CdI2-type nickel dioxide
functional: r2SCAN+rVV10
bulk modulus B0: 86 GPa

rutile germanium oxide, biaxial ε∥ = -1.2%, (001) plane
functional: PBEsol
bulk modulus B0: 253 GPa
expt.: unstrained GeO2 (P42/mnm): bulk modulus = 247 GPa (powder, diamond-anvil X-ray diffraction)

orthorhombic silicon disulfide
functional: PBE+D3(BJ)
bulk modulus B0: 17 GPa

rock-salt barium sulphide (Fm-3m), biaxial ε∥ = -2%, (001) plane
functional: PBEsol
bulk modulus B0: 54 GPa
expt.: unstrained BaS (Fm-3m): bulk modulus = 55.6 GPa

KLaO2 (R-3m)
functional: BLYP
bulk modulus B0: 65 GPa

calcite CaCO3 (R-3c)
functional: PBE
bulk modulus B0: 74 GPa
expt.: bulk modulus = 71 GPa (calcite)

ScAlN2 (R-3m), -2.4% biaxial strain in the (0001) plane
functional: PBEsol
bulk modulus B0: 273 GPa

K4Mg4Sb3P (I4mm)
functional: PET-OMAD-S (machine-learned potential)
bulk modulus B0: 23 GPa

HfVB2 (P4/mmm)
functional: r²SCAN
bulk modulus B0: 192 GPa

TaIrCu2 (P4/mmm)
functional: PBEsol
bulk modulus B0: 226 GPa

BaBe3O4 (P-62c)
functional: r²SCAN
bulk modulus B0: 144 GPa

wurtzite magnesium telluride
functional: PBEsol
bulk modulus B0: 36 GPa

ZB indium(III) phosphide
functional: PBEsol
bulk modulus B0: 67 GPa
expt.: bulk modulus = 71 GPa (from measured elastic constants)

rock-salt titanium monocarbide (Fm-3m)
functional: LAK
bulk modulus B0: 258 GPa
expt.: bulk modulus = 242 GPa (NaCl structure, from elastic constants)

In3P2As (P3m1)
functional: PET-OMAD-S (machine-learned potential)
bulk modulus B0: 61 GPa

HfCO4 (I4_1/amd)
functional: PBE
bulk modulus B0: 207 GPa

GeSiC2 (P-4m2), uniaxial [001] strain of +1%
functional: PBEsol
bulk modulus B0: 200 GPa

TlF (Fm-3m)
functional: r²SCAN
bulk modulus B0: 39 GPa
expt.: TlF (Pbcm): bulk modulus = 19.1 GPa

LiNiSbO4 (Imma)
functional: r2SCAN+U
bulk modulus B0: 114 GPa

YbOs2Si2 (I4/mmm)
functional: r²SCAN
bulk modulus B0: 163 GPa

PaFeC2 (Amm2)
functional: r²SCAN
bulk modulus B0: 207 GPa

cubic ruthenium diselenide, at 1.5 gigapascals
functional: PET-OMAD-S (machine-learned potential)
bulk modulus B0: 153 GPa

aluminum diboride (P6/mmm)
functional: PBEsol
bulk modulus B0: 189 GPa
expt.: bulk modulus = 170 GPa

HgSb2Se4 (C2/m)
functional: r2SCAN+rVV10
bulk modulus B0: 28 GPa

Zr3ScN4 (Pm-3m)
functional: PET-OMAD-S (machine-learned potential)
bulk modulus B0: 237 GPa

MnScSb2O6 (P-1)
functional: r2SCAN+rVV10
bulk modulus B0: 40 GPa

Fe3Ni3Si2 (R3m)
functional: r²SCAN
bulk modulus B0: 209 GPa

CaCdBi2 (I4/mmm)
functional: r²SCAN
bulk modulus B0: 37 GPa

Pt3Ga (I4/mcm)
functional: r²SCAN
bulk modulus B0: 233 GPa

InGa3Sb4 (P-4m2)
functional: LDA
bulk modulus B0: 53 GPa

monoclinic zirconium oxide (P2_1/c), at 12 gigapascals
functional: PBEsol
bulk modulus B0: 190 GPa
expt.: ZrO2 (ZrO2 type, 7-coordinated, P21/c) at ambient pressure: bulk modulus = 210 GPa

NaAl(CO3)2 (P-31c)
functional: r²SCAN
bulk modulus B0: 80 GPa